DFT results

Pt2CoSc8 in C2/m, #12 was studied in DFT (r2SCAN), where its avg. Bader charge (Sc) equals 1.31 e, its avg. Bader charge (Co) equals -3.51 e and its avg. Bader charge (Pt) equals -3.50 e.
Within DFT (r2SCAN), CeCsF6 in P42/m, #84 is found to have an in-plane (ab) electron effective mass of 6.2 m_0.
Within rev-vdW-DF2, NaCs2NF6 in Fm-3m, #225 (at a pressure of 3 GPa) is found to have a cell volume per atom of 15.0 A^3/atom.
CuAsS in P-3m1, #164 (biaxially strained by -2.4% in the (10-10) plane, cell otherwise fixed) was studied in DFT (PBEsol), where its lowest zone-center optical phonon frequency (negative if imaginary) equals 46.97 cm⁻¹.
Within r2SCAN shifted to the HSE06 gap, α-NaFeO2-type SrHfN2 in R-3m is found to have a long-wavelength refractive index of 2.77, a high-frequency dielectric constant of 7.69, a n(589 nm) of 3.36, a long-wavelength Δn of 0.067, a birefringence at 589 nm of 0.106 and a direct absorption edge (α = 1 μm⁻¹) of 1.85 eV.
Within DFT (r2SCAN), the (010) surface of Y3Ir2Ge3 in Cmcm (ending in 2 Y over 2 Ge) is found to have an electron work function of 2.99 eV.
PtIrP in F-43m, #216 was studied in DFT (r2SCAN), where its computed band gap with SOC equals 0.00 eV.
C9H10NO12Tb in P-1, #2 was studied in r2SCAN+rVV10, where its dNN(H–O) equals 0.97 Å, its dNN(H–C) equals 1.09 Å, its dNN(C–O) equals 1.23 Å, its dNN(N–C) equals 1.33 Å, its distance between nearest carbon atoms equals 1.39 Å and its dNN(Tb–O) equals 2.32 Å.
Within DFT (r2SCAN), a RhY3(031) slab in Pnma, #62 is found to have an electron work function of 3.31 eV.
CrNiF6 in R-3, #148 was studied in r2SCAN+U, where its dNN(Cr–F) equals 1.83 Å and its dNN(Ni–F) equals 1.99 Å.
Rb substituting for Ba in Ba2PdO2F2 in I4/mmm (1 in 10) was studied in MS-B86bl, where its near-Fermi-level density of states (DOS, window half-width ≈ 0.4 eV) equals 0.439 states/eV per atom.
V7Ni in I4/mmm was studied in DFT (r2SCAN), where its average atomic basin volume of vanadium from Bader analysis equals 12.4 Å^3 and its average atomic basin volume of nickel from Bader analysis equals 15.8 Å^3.
UCaLiF8 in I-4, #82 was studied in r2SCAN+U, where its convex hull distance ΔE_hull equals 56 meV/atom and its crystal density equals 4.86 g/cc.
WMn2Sr3O9 in P-3m1, #164 was studied in r2SCAN+U, where its absorptive part of the interband relative permittivity at 3 eV equals 0.73 and its absorptive part of the interband relative permittivity at 5 eV equals 5.8.
Within DFT (r2SCAN), TiCr3Ag3S8 in Cm, #8 is found to have a Pugh ratio (K/G) of 2.93, a longitudinal sound velocity of 4.57 km s⁻¹, a transverse speed of sound of 2.21 km s⁻¹, an average elastic wave velocity vm of 2.49 km s⁻¹, a T_Debye of 277 K and a κL,min of 0.70 W/m·K.
Ga2(HPO3)3 (gallium phosphite) in P63/m, #176 was studied in DFT (r2SCAN), where its average atomic basin volume of gallium from Bader analysis equals 6.8 Å^3, its average atomic basin volume of hydrogen from Bader analysis equals 10.6 Å^3, its average atomic basin volume of phosphorus from Bader analysis equals 3.6 Å^3 and its average atomic basin volume of oxygen from Bader analysis equals 15.3 Å^3.
ZrScNaO4 in Pmc21, #26 was studied in DFT (r2SCAN), where its convex hull distance ΔE_hull equals 15 meV/atom, its E_coh equals 6.53 eV atom⁻¹ and its crystal density equals 4.35 g/cc.
A neutral Si-on-Ge antisite in GeSi5 in P-6m2 (48-atom cell) was studied in hybrid DFT (HSE06), where its computed maximum bandgap in the neighbourhood of the Fermi energy equals 0.913 eV and its computed HOMO-LUMO gap equals 0.913 eV.
In experiments on Ni4Mo (I4/m), the volume is 11.66 Å³/atom (diffraction). Within DFT (r2SCAN), beta-Ni4Mo is found to have a cell volume per atom of 11.3 A^3/atom.
Ce2HS2F in P-6m2, #187 was studied in DFT (r2SCAN), where its convex hull distance ΔE_hull equals 32 meV/atom, its E_coh equals 5.38 eV atom⁻¹ and its crystal density equals 5.51 g/cc.
Within r2SCAN+rVV10, La4N2Se3 in C2/c is found to have an elastic stiffness constant C11 of 125 GPa, an elastic stiffness constant C12 of 42.2 GPa, an elastic stiffness constant C13 of 46.4 GPa, an elastic stiffness constant C22 of 141 GPa, an elastic stiffness constant C23 of 46.1 GPa and an elastic stiffness constant C33 of 92.7 GPa.
Electrons as charge carriers in Sb2S3 (antimony trisulfide) in C2/m, #12 was studied in r2SCAN + spin-orbit coupling, where its Seebeck coefficient α for a doping density of 1e+18/cm³ at 600 K equals -527 uV/K, its Seebeck coefficient α for a doping density of 1e+19/cm³ at 600 K equals -335 uV/K, its Seebeck coefficient α for a doping density of 1e+20/cm³ at 600 K equals -166 uV/K and its Seebeck coefficient α for a doping density of 1e+21/cm³ at 600 K equals -44 uV/K.
beta-sodium disulfide was studied in DFT (r2SCAN), where its energy separation between the two highest valence bands equals 0.00 eV.
HgZn3Se4 in P-4m2 was studied in DFT (PBEsol), where its electron effective mass equals 0.05 m_0.
Within DFT (r2SCAN), CaNi6Ga4 in P-6m2 is found to have a L* value of 80, a CIE 1976 a* coordinate of -2, a CIELAB b* (+ yellow, − blue) of 8 and a chroma (C*ab) of 8.
the orthorhombic Cu2ZnSiS4(010)/tetragonal Cu2CdSiTe4(103) heterojunction was studied in r2SCAN+rVV10 with HSE06 band edges, where its valence band offset of the film with respect to the substrate equals -0.923 eV and its conduction band offset of the film with respect to the substrate equals 0.637 eV.
AlZnRh2 in P4/mmm, #123 was studied in DFT (r2SCAN), where its enthalpy of formation equals -0.86 eV atom⁻¹.
A H interstitial defect in PdZnSr3O6 in R-3c, #167 (defect formation energy minimized over growth conditions) was studied in r2SCAN with HSE06 band edges, where its charge-state +1 formation energy (EF at the VB maximum) equals -0.75 eV, its charge-state 0 formation energy (EF at the VB maximum) equals 1.72 eV and its charge-state -1 formation energy (EF at the VB maximum) equals 4.71 eV.
Within r2SCAN+rVV10 with HSE06 band edges, Eu on Bi's site in AcBi3S6 in P21/m (site 2e at 0.81 0.25 0.52) is found to have an E_ZPL (hole capture, initial charge -1) of 1.08 eV, a lattice relaxation energy for hole capture by the -1 charge state of 0.20 eV, an average phonon energy for hole capture in charge state -1 of 26 meV, a lower bound on the Huang–Rhys factor S for hole capture in charge state -1 of 7.6, a classical activation energy for non-radiative capture of a hole by the defect with charge -1 of 0.97 eV and a luminescence band maximum for radiative capture of a hole by the defect with charge -1 of 0.88 eV.
In the lab, unstrained KTaO3 (cubic perovskite, Pm-3m) shows a band gap of 3.57 eV (electroreflectance). Within TASK, cubic perovskite potassium tantalate (under +5.4% shear between [001] and [110]) is found to have a computed Eg of 3.04 eV.
Ta3V7Si6 in Cm was studied in DFT (PBEsol), where its bulk modulus equals 213 GPa.
Within r2SCAN+rVV10 with HSE06 band edges, a Nb substitutional on Ti in Ti2RbBr9 in P2/c, #13 is found to have an E(1+/0) - E_VBM of 1.54 eV, an E_CBM - E(1+/0) of 1.15 eV and an E(0/1-) - E_VBM of 2.46 eV.